First-principles data

## monoclinic BiAl(BO₃)₂ in C2, #5
DFT (r2SCAN) results
band-gap shift per unit pressure: -41.5 meV/GPa
computed change in band gap per unit volumetric strain: 0.50 eV
computed hydrostatic deformation potential of the lowest direct gap (dE/d ln V): -1.36 eV
B: 12.0 GPa

## orthorhombic CuPSe in Pnma, #62
DFT (r2SCAN) results
Se-site Vzz: 37.5 ×10²¹ V/m²
EFG asymmetry parameter η at the Se site: 0.16

## monoclinic As₂Se₂S in C2/m, #12, Hᵢ defect, in the growth that favours it most
r²SCAN+rVV10 with HSE06 band edges results
E_form (EF at midgap): 1.09 eV

## cubic Ir₃Sn₇ in Im3̄m, #229
PBEsol+DMFT at 600 K with a fixed double counting results
magnetic-ion PDOS normalized to the total DOS at the poorer DMFT gap edge (0 when the gap is absent or determined by a wide band): 0.00 %

## trigonal Zr₃TiC₂Ge₂ in P3m1, #156
PET-MAD-S 1.6 (machine-learned potential) results
G_VRH: 98.17 GPa
aggregate Young's modulus Y (VRH): 241.5 GPa
C11: 248.7 GPa
C12: 71.25 GPa
C13: 109.2 GPa
C33: 274.9 GPa

## monoclinic PtAu₅Zn₂ in Pm, #6, close pair
r²SCAN+SOC results
electronic DOS in a window of about ±0.4 eV centered on the Fermi energy: 0.330 states/eV per atom

## monoclinic Ca₂PtInO₆ in P2₁/c, #14
DFT (r2SCAN) results
per-atom electron population of the occupied O(2p) states: 5.0
normalized first moment of the occupied O 2p projected density of states about EF: -2.62 eV

## hexagonal CaGaSi in P6̄m2, #187
DFT (r2SCAN) results
Im ε_inter at ħω = 3 eV: 14
Im ε_inter at ħω = 5 eV: 7.4

## rhombohedral Y₄RhCu₂Zn in R3̄m, #166
DFT (r2SCAN) results
average volume per atom: 21.0 A^3/atom

## trigonal Tl₃V₅O₁₄ in P31m, #157
DFT (r2SCAN) results
in-plane (ab) hole effective mass: 4.6 m_0
hole mass parallel to the c-axis: 1.2 m_0

## tetragonal Mn₂FeGa in I4/mmm, #139
DFT (r2SCAN) results
net spin moment: 0.00 μB per atom
lab value: saturation moment per atom = 0.1775 μB (tetragonal Heusler (D0_22-type), 5 K, magnetometry)

## monoclinic CuMnP₂O₇ in C2, #5
hybrid DFT (HSE06) results
max. abs. magnetic moment per Mn atom (within atomic spheres): 4.15 μB
max. abs. magnetic moment per Cu atom (within atomic spheres): 0.80 μB

## gamma′-Ni3Al in Pm-3m, +3.6% biaxial strain in the (110) plane
SevenNet-l3i5 (machine-learned potential) results
lowest zone-centre optic mode frequency (negative when imaginary): 164.3 cm^-1

## CaTi2Pd9 in P4/mmm
DFT (r2SCAN) results
unscreened Drude plasma energy: 3.14 eV
minimum unscreened plasma energy over polarizations: 2.99 eV
first (lowest) plasmon energy: 9.10 eV
LSPR quality factor −ε′/ε″ (λ = 633 nm): 0.13
solar absorptivity of the opaque material: 40 %
fraction of daylight transmitted by a 10-nm-thick film: 16 %

## tungsten trioxide (001) covered by TmTl(100)
r²SCAN+rVV10 results
shortest film–substrate distance: 2.14 Å
interface dipole (ID): -2.34 eV

## cubic ZrNH in F4̄3m, #216
PET-OMAD-S (machine-learned potential) results
G_VRH: 107.5 GPa
aggregate Young's modulus Y (VRH): 272.7 GPa
C11: 346.3 GPa
C12: 121.2 GPa
C44: 104.3 GPa
νH: 0.268

## Sn5Te6 in R-3m, (10-11) surface, ending in half a plane of Sn over Te, Te, Sn, Te and Sn
r²SCAN+rVV10 results
surface relaxation Δz of the outer Sn atoms (relative to the slab center, outward positive): -0.07 Å

## rhombohedral ZnLaLuSiO₆ in R3, #146
SevenNet-0 (machine-learned potential) results
G_VRH: 65.00 GPa
aggregate Young's modulus Y (VRH): 171.8 GPa
C11: 274.1 GPa
C12: 139.2 GPa
C13: 90.41 GPa
C33: 259.9 GPa

## rhombohedral InGaAl₂O₆ in R3̄, #148, +0.5% uniaxial strain along [0001]
DFT (PBEsol) results
lowest zone-centre optic mode frequency (negative when imaginary): 119.1 cm^-1
κl,avg (300 K): 9.120 W m⁻¹ K⁻¹
lattice thermal conductivity κ⊥ (normal to c) at 300 K: 10.13 W m⁻¹ K⁻¹
κL along the c axis at 300 K: 7.106 W m⁻¹ K⁻¹
mean phonon thermal conductivity κph at 300 K, excluding phonon-isotope scattering: 9.139 W m⁻¹ K⁻¹

## monoclinic RbHgF₅ in C2/m, #12
DFT (r2SCAN) results
average Rb vibrational frequency ωav: 73 cm^-1
average Hg vibrational frequency ωav: 143 cm^-1
average F vibrational frequency ωav: 250 cm^-1

## rhombohedral V₄C₃O in R3̄m, #166
MACE-MPA-0 (machine-learned potential) results
bulk elastic modulus: 255 GPa

## barium molybdate (001) covered by LaRu₂(100)
r²SCAN+rVV10 results
remark: this method failed a lab check: work of separation
ideal work of separation (W_sep): 1.42 J m-2

## tetragonal BaRh₂Sn₂ in I4/mmm, #139
DFT (r2SCAN) results
Im ε_inter at ħω = 3 eV: 7.7
Im ε_inter at ħω = 5 eV: 5.2

## Ca2Fe3O8 in P-1
r²SCAN+U results
average Bader charge of Ca: 1.63 e
average Bader charge of Fe: 1.95 e
average Bader charge of O: -1.14 e

## C40 CrSi₂ in P6₂22, #180
HSEsol results
computed bandgap: 1.33 eV
lab value: band gap = 0.35 eV

## InAlO3 in R-3
G0W0 with spin-orbit coupling results
computed bandgap: 5.16 eV

## cubic Tm₂CdS₄ in Fd3̄m, #227
GW (G0W0@r²SCAN) results
remark: 4f levels left out
computed bandgap: 2.79 eV
lab value: optical gap = 2.4 eV (spinel, approximate, optical absorption)

## tetragonal FeIr₃Rh₁₂ in P4/mmm, #123
hybrid DFT (HSE06) results
net μ_spin per cell: 4.743 μB
largest single-site spin moment (m_max): 3.758 μB

## monoclinic LaAu₆ in C2/c, #15
DFT (r2SCAN) results
plasma energy: 3.58 eV
square root of the mean-square Fermi velocity: 5.24 ×10⁵ m/s
resistivity–mean free path product (ρλ): 22.5 ×10⁻¹⁶ Ω m²
min. plasma freq.: 2.79 eV
Drude plasma energy (maximum over directions): 4.60 eV
ρλ product along the best axis: 15.0 ×10⁻¹⁶ Ω m²

## glassy SnO₂–GeO₂–In₂O₃ (53.1 mol% SnO₂, 33.9 mol% GeO₂, 13 mol% In₂O₃)
r²SCAN+rVV10 results
remark: a learned potential made the glass
density: 6.055 g/cm³
Young's modulus E: 100.002 GPa
mean cation coordination number: 5.411
average distance between bonded atoms: 2.023 Å
energy of formation: -1.745 eV atom⁻¹

## rhombohedral Sr₄NiO₆ in R3̄c, #167
r²SCAN+U results
total (electronic + ionic) dielectric constant: 15.2

## cubic BeZn₃Te₄ in P4̄3m, #215
r²SCAN+D3(BJ)-ATM results
total (electronic + ionic) dielectric constant: 9.8